harmonic phonons (r2SCAN+U, with PBEsol+U's Born charges) run on kusachiite (CuBi2O4) finished: vibrational contribution to the entropy at T = 298 K from r2SCAN with a Hubbard U correction = 179.2 J/(mol K), harmonic lattice specific heat at T = 298 K at the r²SCAN+U level = 144.2 J/(mol K), r2SCAN+U frequency of the lowest cell-doubling zone-boundary phonon (imaginary modes listed as negative) = 28 cm-1, r2SCAN+U top-to-bottom frequency ratio of the first phonon gap (1 if gapless) = 1, r2SCAN+U wavenumber of the highest optical mode at Γ excluding the non-analytical term = 586 cm-1, frequency of the most unstable phonon mode from r²SCAN+U (negative, or 0 if all modes are stable) = 0 cm-1 [experiment: CuBi2O4 (P4/ncc): highest zone-centre phonon 589 cm⁻¹ (film, 700 nm, 295 K, Raman)]